Computed values

r2SCAN+rVV10 predicts that RbCrI3 in P21/c has an atomic volume of 36.8 Å³ per atom. In the lab, RbCrI3 (C2) shows a volume of 37.65 Å³/atom (diffraction).
r2SCAN+D4 predicts that Ge2AsS2 in C2/m has an atomic volume of 24.5 Å³ per atom.
SevenNet-0 (machine-learned potential) predicts that CaMn2As2 in P-3m1 (ε_biax = +2% in the (0001) plane) has an atomic volume of 19.9 Å³ per atom.
r2SCAN+D4 predicts that Zr2PNI2 in P21/m has an atomic volume of 28.0 Å³ per atom.
r²SCAN predicts that ZrTa2Tc2Os in Cmmm has an atomic volume of 16.4 Å³ per atom.
r2SCAN+rVV10 predicts that PdTeS in P3m1 has an atomic volume of 20.4 Å³ per atom.
PBEsol gives CsCl-type ruthenium aluminide (ε_biax = -0.75% in the (111) plane) an atomic volume of 13.0 Å³ per atom. When unstrained RuAl (Pm-3m) is measured, the volume is 13.39 Å³/atom (diffraction).
PBE gives Zn2NiO4 in Imma an atomic volume of 10.5 Å³ per atom.
r2SCAN+rVV10 predicts that Sc3HfSe5 in Cm has an atomic volume of 21.5 Å³ per atom.
r2SCAN+U predicts that TiTaO4 in I41md has an atomic volume of 11.4 Å³ per atom.
PBEsol predicts that antifluorite lithium selenide in Fm-3m has an atomic volume of 17.8 Å³ per atom. Experiment gives Li2Se (Fm-3m) a volume of 18.05 Å³/atom (diffraction).
r²SCAN predicts that HfTa2N2 in R-3m has an atomic volume of 12.7 Å³ per atom.
r²SCAN gives tetragonal Ba122 (remark: doubtful: a missing or small moment may come from starting with too little spin, or none) an atomic volume of 19.5 Å³ per atom. Experiment gives it a volume of 20.43 Å³/atom (293 K, diffraction).
PBEsol predicts that Al3PAs2 in P3m1 (ε_biax = -2% in the (10-10) plane) has an atomic volume of 21.6 Å³ per atom.
r²SCAN predicts that LaB6 (lanthanum hexaboride) in Pm-3m has an atomic volume of 10.2 Å³ per atom. In experiments on it, the volume is 10.26 Å³/atom (diffraction).
r²SCAN gives LiAgO in Cmme an atomic volume of 12.2 Å³ per atom.
revTPSS gives B2NAs in P-4m2 (+1.5% uniaxial strain along [110]) an atomic volume of 9.6 Å³ per atom.
HSE06 gives LuHfNbO6 in Pc an atomic volume of 11.9 Å³ per atom.
PBEsol gives TiNiSi2 in Pmmn an atomic volume of 13.0 Å³ per atom.
PBE gives LiHfIrGe in F-43m an atomic volume of 15.3 Å³ per atom.
r²SCAN predicts that LiNiZnSi in F-43m has an atomic volume of 11.6 Å³ per atom.
r²SCAN gives Pd2Sn in Pnma an atomic volume of 16.8 Å³ per atom.
EAM (force field) gives Pt (platinum) an atomic volume of 15.1 Å³ per atom. In experiments on it, the volume is 15.08 Å³/atom (diffraction).
PBEsol gives cubic boron arsenide in F-43m (ε_biax = +0.8% in the (111) plane) an atomic volume of 13.7 Å³ per atom. In the lab, unstrained BAs (F-43m) shows a volume of 13.63 Å³/atom (diffraction).